First-principles data

TcPbF₆ in C2/m by HSE06 -> calculated E_gap 4.3 eV
Ga₂Th₂Te in R-3m by r2SCAN+rVV10 -> ε1 at 633 nm 1.6, imaginary part of the dielectric function at 633 nm 15
InY₃Te₆ in Cmc2₁ by r2SCAN+rVV10 -> B0 45 GPa
DyVO4 in P4/nbm by r2SCAN (remark: 4f moments left out) -> net spin moment 0.0 μB per atom
Tl3VSe4 in I-43m, Tl on Se's site, in the growth that favours it most by r2SCAN+rVV10 with HSE06 band edges -> defect formation energy at the valence band maximum (q = +3) -0.65 eV, defect formation energy at the valence band maximum (q = +2) -0.75 eV, defect formation energy at the valence band maximum (q = +1) 0.33 eV, defect formation energy at the valence band maximum (q = 0) 2.38 eV
MoLaO₄ in C2/c by r2SCAN+U -> single-crystal elastic constant C11 211 GPa, single-crystal elastic constant C12 75.5 GPa, single-crystal elastic constant C13 100 GPa, single-crystal elastic constant C22 183 GPa, single-crystal elastic constant C23 104 GPa, single-crystal elastic constant C33 251 GPa
Fe₂O₃ in I4₁/amd by r2SCAN+U -> B0 148 GPa [experiment: Fe2O3 (R-3c): bulk modulus 231 GPa (powder, X-ray diffraction under hydrostatic compression below 30 kbar)]
Al₂Ga₂Ni₃ in R-3m by r2SCAN -> electric field gradient Vzz at Ga -5.13 ×10²¹ V/m², Ga-site field-gradient asymmetry parameter 0.00, modulus of the gallium nuclear quadrupole coupling e²Qq/h 21.2 MHz, highest ν_NQR(Ga) 10.6 MHz, electric field gradient Vzz at Al 1.89 ×10²¹ V/m², Al-site field-gradient asymmetry parameter 0.00